{"compound": "strontium gallium sulfide", "space_group": "#82", "experimental value": "SrGa2S4 (orthorhombic, Fddd): band gap = 4.4 eV", "method": "vdW-DF3-opt2", "computed energy band gap [eV]": 2.64}
{"compound": "Ba₂PdO₃", "space_group": "#71", "experimental value": "volume = 17.39 Å³/atom (diffraction)", "method": "WC", "mean atomic volume [Å3/atom]": 17.2}
{"compound": "BaSnS₂", "space_group": "#14", "experimental value": "density = 4.65 g/cm³ (monoclinic, calculated from X-ray cell)", "method": "r2SCAN+rVV10", "crystal density [g/cm^3]": 4.74, "energy above the convex hull of competing phases [meV atom⁻¹]": 37, "cohesive energy of the solid [eV per atom]": 4.45}
{"compound": "Li₅H₄F", "space_group": "#160", "method": "r²SCAN", "ε_∞": 2.72, "frequency of the softest optical mode at the Brillouin-zone center [cm⁻¹]": 115, "highest zone-centre phonon wavenumber with the longitudinal-optical (LO) correction [cm⁻¹]": 1161, "mean polar phonon frequency [cm⁻¹]": 511}
{"compound": "ZnCo₂F₆", "space_group": "#136", "method": "r2SCAN+U", "net magnetization [μB/atom]": 0.00}
{"compound": "MnRhSi", "space_group": "#189", "method": "r²SCAN", "crystal density [g/cm^3]": 7.45, "cohesive energy of the solid [eV per atom]": 5.17, "density of states at the Fermi level [per eV per atom]": 0.251}
{"compound": "tetragonal zinc(II) fluoride", "method": "GGA-PBEsol", "lowest Γ-point phonon frequency excluding acoustic modes (imaginary reported as negative) [cm⁻¹]": 61.37, "average κ_L at room temperature [W/m-K]": 7.705, "κ_L (⊥ c, 300 K) [W/m-K]": 6.745, "lattice thermal conductivity parallel to c (300 K) [W/m-K]": 9.625, "mean phonon thermal conductivity κ_ph at room temperature, excluding phonon-isotope scattering [W/m-K]": 7.786}
{"compound": "VNbC", "space_group": "#156", "method": "GGA-PBEsol", "formation energy per atom [eV per atom]": -0.49}
{"compound": "YPtAs", "space_group": "#194", "method": "GGA-PBE", "computed energy band gap [eV]": 0.00}
{"compound": "ε-tantalum(III) nitride", "space_group": "#189", "system": "at a pressure of 9 GPa", "experimental value": "TaN (ε, P-62m) at ambient pressure: resistivity = 128 μΩ cm", "method": "GGA-PBEsol", "electrical resistivity at 300 K [μΩ cm]": 9.8}
{"compound": "Ca3NSb", "space_group": "Pm-3m", "system": "-1.6% uniaxial strain along [001]", "method": "TASK", "reciprocal of the direction-averaged inverse hole effective mass [m₀]": 0.292}
{"compound": "4H-zinc monosulfide", "system": "relaxed from P63mc", "method": "MS2", "energy relative to zinc blende [meV atom⁻¹]": 1.27}
{"compound": "Sc₂InN₃", "space_group": "#164", "method": "GGA-PBE", "computed minimum vertical band gap [eV]": 2.124}
{"compound": "half-Heusler LuNiBi", "method": "GGA-PBEsol", "lowest Γ-point phonon frequency excluding acoustic modes (imaginary reported as negative) [cm⁻¹]": 133.0}
{"compound": "LiMg2In2", "space_group": "I4/mmm", "method": "r2SCAN, from the optical spectrum", "plasma frequency of the Drude term [eV]": 7.62}
{"compound": "HfZrCu", "space_group": "#107", "method": "linear response in r2SCAN", "electron-phonon mass enhancement parameter λ": 0.36}
{"compound": "LiTaO₂", "space_group": "#194", "method": "r²SCAN", "mean atomic volume [Å3/atom]": 9.7}
{"compound": "aluminium arsenide", "system": "+1% uniaxial deformation along [001]", "experimental value": "unstrained AlAs (F-43m): longitudinal speed of sound = 5.7 km/s (approximate, derived from GaAs/AlAs superlattice line frequencies with elastic model, along growth axis, Raman folded acoustic phonons); unstrained AlAs (cubic, F-43m): Debye temperature = 417 K (300 K); unstrained AlAs (zincblende, F-43m): Poisson's ratio = 0.3", "method": "GGA-PBEsol", "Poisson's ratio (Hill)": 0.266, "longitudinal sound velocity v_l (polycrystalline) [km s⁻¹]": 5.802, "S-wave velocity of the polycrystalline material [km s⁻¹]": 3.276, "Θ_D (elastic) [K]": 381.6}
{"compound": "ordered AlP₀.₅Sb₀.₅", "space_group": "#115", "system": "[001] axis strained by +1.5%, remaining dimensions unchanged", "method": "GGA-PBEsol", "remark": "doubtful", "conduction-band effective mass [m₀]": 0.27}
{"compound": "K2NaNi3O6", "space_group": "C2/m", "method": "r2SCAN+U", "maximum local magnetic moment [μB]": 1.02, "spontaneous magnetization [T]": 0.00, "energy change from FM to the most stable non-FM ordering [meV per magnetic atom]": -5}
{"compound": "Au3Zn3Ga2", "space_group": "Amm2", "system": "on the lattice of Cd3Zn3Ga2", "method": "rev-vdW-DF2", "computed energy band gap [eV]": 0.00}
{"compound": "gallium monoarsenide", "system": "[110] axis strained by +2.4%, remaining dimensions unchanged", "method": "LDA", "lowest Γ-point phonon frequency excluding acoustic modes (imaginary reported as negative) [cm⁻¹]": 260.1}
{"compound": "RbCd₄As₃", "space_group": "#123", "method": "r²SCAN", "formation energy per atom [eV per atom]": -0.34}
{"compound": "ordered PbS₀.₅Se₀.₅", "space_group": "#166", "experimental value": "PbS0.5Se0.5 (alloy, Fm-3m): band gap = 0.33 eV (300 K)", "method": "HSE", "computed minimum vertical band gap [eV]": 0.745}